We ran r²SCAN on cubic LiRh₂Mg (Fm3̄m) and found that its lowest zone-center optical phonon frequency (negative if imaginary) is 112.3 cm-1.
We ran SevenNet-l3i5 (machine-learned potential) on hexagonal VCo₃Ni₃ (P6₃/m) and found that its lowest zone-center optical phonon frequency (negative if imaginary) is 118.0 cm-1.
When InAl2GaAs2Sb2 (Pm) (+0.75% biaxial strain in the (010) plane) is calculated with PET-OMAD-S (machine-learned potential), the lowest zone-center optical phonon frequency (negative if imaginary) is 37.97 cm-1.
We ran r²SCAN on rhombohedral PbB₂HfS₆ (R3̄) and found that its lowest zone-center optical phonon frequency (negative if imaginary) is 42.04 cm-1.
We ran PET-OMat-S (machine-learned potential) on tetragonal WRh₂Cu (I4/mmm) and found that its lowest zone-center optical phonon frequency (negative if imaginary) is 125.7 cm-1.
When orthorhombic Ti₂MoAl₅ (Pmmm) is calculated with HSE12s, the lowest zone-center optical phonon frequency (negative if imaginary) is 167.2 cm-1.
When tetragonal Sr₂Pd₄ZnPb₃ (P4̄m2) is calculated with GGA-PBEsol, the lowest zone-center optical phonon frequency (negative if imaginary) is -32.61 cm-1.
We ran GGA-PBEsol on GaVO4 (I-4) and found that its lowest zone-center optical phonon frequency (negative if imaginary) is 64.85 cm-1, its mean clamped-ion dielectric constant is 2.856, its long-wavelength index of refraction (isotropic average) is 1.690 and its n_e − n_o is 0.008.
When CuNCO (Cmcm) is calculated with rVV10, the lowest zone-center optical phonon frequency (negative if imaginary) is -77.81 cm-1.
When rhombohedral tungsten trichloride (R3̄c) is calculated with DFT-LDA (remark: doubtful: a missing or small moment may come from starting with too little spin, or none), the lowest zone-center optical phonon frequency (negative if imaginary) is 109.4 cm-1.
We ran optB88-vdW on chalcopyrite silver gallium ditelluride (remark: doubtful: the pseudopotential, basis or grid may have caused an error) and found that its lowest zone-center optical phonon frequency (negative if imaginary) is 33.12 cm-1.
We ran r²SCAN on rhombohedral Cs₃K₂AuSb₂ (R3̄m) and found that its lowest zone-center optical phonon frequency (negative if imaginary) is 35.13 cm-1, its mean clamped-ion dielectric constant is 6.250 and its long-wavelength index of refraction (isotropic average) is 2.500.
When α-zinc diphosphide (P4₃2₁2) (uniaxial strain ∥ [001]: -2.25%) is calculated with r²SCAN, the lowest zone-center optical phonon frequency (negative if imaginary) is 60.00 cm-1, the mean clamped-ion dielectric constant is 9.066 and the long-wavelength index of refraction (isotropic average) is 3.011. When unstrained ZnP2 (P41212) is measured, the refractive index is 3.28 (single crystal, at 632.8 nm, in the basal plane, 293 K).
We ran r²SCAN on chalcopyrite cadmium tin diarsenide (uniaxial strain ∥ [110]: +3%) and found that its lowest zone-center optical phonon frequency (negative if imaginary) is 45.13 cm-1.
We ran MACE-MPA-0+D3(BJ) (machine-learned potential) on magnesium metagermanate ilmenite (under biaxial strain of +1.5% in the (101̄0) plane) and found that its lowest zone-center optical phonon frequency (negative if imaginary) is 183.7 cm-1.
We ran rVV10 on rhombohedral titanium(IV) oxide (R3m) (cell parameters taken from MoO₂) and found that its lowest zone-center optical phonon frequency (negative if imaginary) is -252.2 cm-1.
When Co2LiSn (Fm-3m) is calculated with HSE12s (remark: doubtful: a missing or small moment may come from starting with too little spin, or none), the lowest zone-center optical phonon frequency (negative if imaginary) is 239.8 cm-1.
When tetragonal Nb₄Rh (I4/m) is calculated with vdW-DF-cx, the lowest zone-center optical phonon frequency (negative if imaginary) is 137.7 cm-1.
When triclinic C₈H₇BrO₂Ru (P1̄) is calculated with rVV10, the lowest zone-center optical phonon frequency (negative if imaginary) is 35.08 cm-1.
We ran BEEF-vdW on LiVTe2 (P63/mmc) (+1% biaxial strain in the (0001) plane) (remark: doubtful: the result may have an error that comes from the set-up or the analysis) and found that its lowest zone-center optical phonon frequency (negative if imaginary) is -59.24 cm-1.
We ran PBEsol+D3(BJ) on AgInBr4 (I-4) (at 3 GPa) (remark: doubtful: it relaxed to a cell whose proportions differ from the given one's by over 8%) and found that its lowest zone-center optical phonon frequency (negative if imaginary) is 36.38 cm-1.
When LiIBr2 (R-3m) is calculated with r²SCAN, the lowest zone-center optical phonon frequency (negative if imaginary) is 48.11 cm-1.
When wurtzite-derived Mg₂SbN₃ (Cmc2₁) is calculated with r²SCAN, the lowest zone-center optical phonon frequency (negative if imaginary) is 139.4 cm-1, the mean κ_lat (T = 300 K) is 39.74 W/mK and the mean phonon thermal conductivity κ_ph at 300 K, excluding phonon-isotope scattering is 41.24 W/mK.
When cubic Cu₄Si (Im3̄m) is calculated with GGA-PBEsol, the lowest zone-center optical phonon frequency (negative if imaginary) is -89.13 cm-1.
When orthorhombic In₆PAs₅ (C222) is calculated with GFN1-xTB (tight binding), the lowest zone-center optical phonon frequency (negative if imaginary) is 13.10 cm-1.
We ran r²SCAN on BaWSe4 (I41/amd) and found that its lowest zone-center optical phonon frequency (negative if imaginary) is -25.71 cm-1.
When monoclinic Mg₃Al₃Sb₃SO₂ (Cm) is calculated with r²SCAN (remark: doubtful: the cell's symmetry or starting geometry may have kept it from a lower structure), the lowest zone-center optical phonon frequency (negative if imaginary) is 47.61 cm-1.
We ran PET-OMat-S (machine-learned potential) on orthorhombic PbSi₄C₅ (Imm2) and found that its lowest zone-center optical phonon frequency (negative if imaginary) is 128.0 cm-1, its mean κ_lat (T = 300 K) is 89.22 W/mK and its mean phonon thermal conductivity κ_ph at 300 K, excluding phonon-isotope scattering is 95.61 W/mK.
When cubic Hf₂RuCu (Fm3̄m) (uniaxial strain ∥ [110]: -1.6%) is calculated with HSE, the lowest zone-center optical phonon frequency (negative if imaginary) is 118.3 cm-1.
We ran GGA-PBEsol on hexagonal NbCoAg (P6₃/mmc) and found that its lowest zone-center optical phonon frequency (negative if imaginary) is 48.17 cm-1.
We ran PET-OMAD-S (machine-learned potential) on trigonal In₃Al₃P₂Sb₄ (P3m1) (P = 1.5 GPa) and found that its lowest zone-center optical phonon frequency (negative if imaginary) is 26.28 cm-1.
We ran optB88-vdW on rhombohedral Sb₃As (R3̄m) and found that its lowest zone-center optical phonon frequency (negative if imaginary) is 44.85 cm-1.